Calculations on rhombohedral perovskite lanthanum manganite with r2SCAN+U yield a formation energy of -3.01 eV atom⁻¹. In experiments on LaMnO3 (Pnma), the formation enthalpy is -1425 kJ/mol (298.15 K, experimental standard enthalpy).

With r²SCAN, we obtain for SrIr2Al2 in I4/mmm, No. 139 (spin-restricted) a formation energy of -0.75 eV atom⁻¹.

Calculations on Al3P2Sb in P3m1, No. 156 with PET-OMat-S (machine-learned potential) yield a formation energy of -0.39 eV atom⁻¹.

With r²SCAN, we obtain for MgRh2H2 in I4/mmm, No. 139 a formation energy of -0.19 eV atom⁻¹.

With r²SCAN, we obtain for ScNb3H8 in Pm-3m, No. 221 a formation energy of -0.37 eV atom⁻¹.

With r2SCAN+rVV10, we obtain for magnesium indium selenide in R-3m, No. 166 a formation energy of -0.91 eV atom⁻¹.

With r²SCAN, we obtain for K3Br2Cl in I4/mmm, No. 139 a formation energy of -2.07 eV atom⁻¹.

Calculations on rubidium hexafluorophosphate in C2/c, No. 15 with PBE yield a formation energy of -2.79 eV atom⁻¹.